Values from experiment

- K3SmGa3B12S12I (P6322, Z = 2, 293 K, diffraction): volume of the unit cell (lab-measured) 1347 Å³, or 21.05 Å³ per atom
- Ni2SbTe2 (P63/mmc, Z = 2, diffraction): volume of the unit cell (lab-measured) 207.5 Å³, or 20.75 Å³ per atom
- Y6Fe23 (Th6Mn23 type, Fm-3m, 116 atoms per cell): volume of the unit cell (lab-measured) 1780 Å³, or 15.35 Å³ per atom
- HoPd2Pb (Fm-3m, Z = 4, powder X-ray diffraction): volume of the unit cell (lab-measured) 307.5 Å³, or 19.22 Å³ per atom
- Ag2F5 (P-1, Z = 4, diffraction): volume of the unit cell (lab-measured) 390.9 Å³, or 13.96 Å³ per atom
- SrYb2O4 (Pnma, Z = 4, diffraction): volume of the unit cell (lab-measured) 391.6 Å³, or 13.99 Å³ per atom
- CeS (Fm-3m, Z = 4, diffraction): volume of the unit cell (lab-measured) 192.9 Å³, or 24.11 Å³ per atom
- NbRh (P4/mmm, Z = 1, diffraction): volume of the unit cell (lab-measured) 30.77 Å³, or 15.38 Å³ per atom
- Sr2B8Ru7 (P42/m, Z = 2, diffraction): volume of the unit cell (lab-measured) 421.7 Å³, or 12.40 Å³ per atom
- EuB6 (CaB6 type, Pm-3m, Z = 1, varies with boron content): volume of the unit cell (lab-measured) 72.93 Å³, or 10.42 Å³ per atom
- K4MnCl6 (R-3c, hexagonal axes, 66 atoms per cell): volume of the unit cell (lab-measured) 1822 Å³, or 27.60 Å³ per atom
- CsPr2Ag3Te5 (Cmcm, 44 atoms per cell, 293 K, diffraction): volume of the unit cell (lab-measured) 1412 Å³, or 32.10 Å³ per atom